First-principles data

formula	symmetry	system	method	remark	formation energy [eV/atom]	measured
GeSiTiV	#47	2 + 2 superlattice	DFT-r2SCAN	-	-0.35	-
K2NiS2	#36	-	r2SCAN+rVV10	-	-1.01	-
montroydite (HgO)	#62	-	DFT-r2SCAN	-	-0.40	formation enthalpy -90.7 kJ/mol (298.15 K, red form)
AsAu2O8P	#5	-	DFT-PBEsol	doubtful: it includes the strain energy of another functional's geometry	-0.98	-
FeVMoO7	P2/m	-	DFT-PBE	-	-1.86	-
L12 Al3Hf	#221	-	MACE-MPA-0 (machine-learned potential)	-	-0.38	Al3Hf (I4/mmm): formation enthalpy -148 kJ/mol (at 300 K, by direct drop calorimetry)
HfTi2N3	I4/mmm	-	PET-OMAD-S (machine-learned potential)	-	-1.94	-
SnC2SbH7	#160	-	r2SCAN+rVV10	-	-0.13	-
AsKSn	#186	-	rev-vdW-DF2	-	-0.44	-
NiSi3U2	#69	-	DFT-r2SCAN	-	-0.57	-
O4Se5	#3	-	optB86b-vdW	-	-0.38	-
ordered Ba0.5Sr0.5ThN2	#187	-	r2SCAN+rVV10	-	-1.53	-
Hf3HgB4	Pmmm	-	DFT-r2SCAN	-	-0.79	-
Zn8BN	P3m1	-	DFT-r2SCAN	-	-0.24	-
LiO4ScTi	#119	-	DFT-r2SCAN	-	-3.25	-
Ba3NbAs3O	Pnma	-	r2SCAN+rVV10	-	-1.69	-
BBe2LiO4	#121	-	DFT-r2SCAN	-	-2.73	-
TlI-type BrTl	-	-	rev-vdW-DF2	-	-0.85	BrTl (Pm-3m): formation enthalpy -172.5 kJ/mol (298 K)
Cl6OSZr	#2	-	r2SCAN+rVV10	-	-1.52	-
HfIrNi4	#216	-	DFT-r2SCAN	-	-0.41	-
N2STi2	#164	-	DFT-r2SCAN	-	-1.59	-
AlSbO3	C2/m	-	DFT-PBE	-	-2.15	-
ordered Sr0.5Ca0.5Tl7	#187	-	DFT-r2SCAN	-	-0.14	-
Ag2SeO3	P31m	-	r2SCAN+rVV10	-	-0.44	Ag2SeO3 (P21/c): formation enthalpy -363.44 kJ/mol (298.15 K, solution calorimetry)